Simulation summary

Task: estimate the LDA result for KNa5As2 [Immm].
Answer: E_f -0.42 eV per atom

Task: estimate the r²SCAN result for SnLa3Mg2 [Cmmm, no. 65].
Answer: E_f -0.40 eV per atom

Task: estimate the BEEF-vdW result for Ni5Ge [C2/m, no. 12] (remark: doubtful: it includes the strain energy of another functional's geometry).
Answer: E_f -0.14 eV per atom

Task: estimate the r²SCAN result for MgZn4Se8O20 [P1, no. 1].
Answer: E_f -1.07 eV per atom

Task: estimate the r²SCAN result for MnGa2Se2S2 [P1].
Answer: E_f -0.85 eV per atom

Q: What does r2SCAN+U give for UTlK2Cl6 [C2/m, no. 12]?
A: The E_f is -2.02 eV per atom.

Task: estimate the r²SCAN result for SnMg5Y6 [Cmmm, no. 65].
Answer: E_f -0.25 eV per atom

Task: estimate the r2SCAN+D3(BJ) result for Bi2SSeTe [Pm].
Answer: E_f -0.40 eV per atom

Task: estimate the r²SCAN result for antiperovskite InSc3N.
Answer: E_f -1.27 eV per atom

Q: What does RPA@r2SCAN give for YLaO2 [R-3m, no. 166] (remark: doubtful: it includes the strain energy of another functional's geometry)?
A: The E_f is -3.00 eV per atom.

Q: What does r²SCAN give for Cs3Ge2BO7 [C2/c]?
A: The E_f is -2.09 eV per atom.

Task: estimate the r2SCAN+rVV10 result for SrSbSe3 [P2_12_12_1, no. 19].
Answer: E_f -1.13 eV per atom

Task: estimate the PBEsol+D3(BJ) result for AgLa2Sr [P4mm, no. 99].
Answer: E_f -0.05 eV per atom

Q: What does SCAN give for Cr5B3 [I4/mcm, no. 140]?
A: The E_f is -0.25 eV per atom.
In experiments on it, the formation enthalpy is -248.9 kJ/mol (tetragonal, 298 K).

Q: What does r2SCAN+rVV10 give for Cs2MgTe2 [Cmc21]?
A: The E_f is -1.18 eV per atom.

Task: estimate the BEEF-vdW result for Mn2Cu3 [I4/mmm] (remark: not the ground state; doubtful: it includes the strain energy of another functional's geometry).
Answer: E_f 0.11 eV per atom

Task: estimate the r²SCAN result for Ir2LaSi [I4_1/amd, no. 141].
Answer: E_f -1.07 eV per atom

Task: estimate the r²SCAN result for Pd3B [C2/m, no. 12].
Answer: E_f -0.24 eV per atom

Q: What does r2SCAN+rVV10 give for TlHf20C16Sb8 [P-3m1, no. 164]?
A: The E_f is -0.92 eV per atom.

Q: What does r²SCAN give for Mn5Co [Cmmm]?
A: The E_f is -0.06 eV per atom.

Q: What does r²SCAN give for chalcopyrite CuBS2 (remark: doubtful: it includes the strain energy of another functional's geometry)?
A: The E_f is -0.46 eV per atom.

Q: What does vdW-DF-cx give for LuLa3Se6 [Pnnm, no. 58]?
A: The E_f is -2.03 eV per atom.

Q: What does HSE06 give for Pd5V [Cmmm, no. 65]?
A: The E_f is -0.38 eV per atom.

Q: What does r²SCAN give for Al8Fe4Zr [I4/mmm, no. 139]?
A: The E_f is -0.38 eV per atom.

Task: estimate the r2SCAN+rVV10 result for ReUO6 [P-3, no. 147].
Answer: E_f -2.48 eV per atom

Q: What does r²SCAN give for ZrPdAl [Cmcm]?
A: The E_f is -0.75 eV per atom.

Task: estimate the HSE06 result for MnTi5Cr2Zr4 [Amm2, no. 38].
Answer: E_f 0.40 eV per atom

Task: estimate the r²SCAN result for Ruddlesden-Popper TiSr2O4 [I4/mmm, no. 139].
Answer: E_f -3.35 eV per atom
Experiment gives it a formation enthalpy of -2288 kJ/mol (298 K, Kubaschewski's thermochemical tables).

Q: What does r²SCAN give for AuNiS2 [R-3m, no. 166]?
A: The E_f is -0.34 eV per atom.

Task: estimate the r²SCAN result for ZnRu3Y3 [Cmcm, no. 63].
Answer: E_f -0.35 eV per atom

Task: estimate the r²SCAN result for GaCu2Pd4Y [R-3m, no. 166].
Answer: E_f -0.53 eV per atom

Task: estimate the r2SCAN+rVV10 result for NbTlO3 [R3m, no. 160].
Answer: E_f -2.32 eV per atom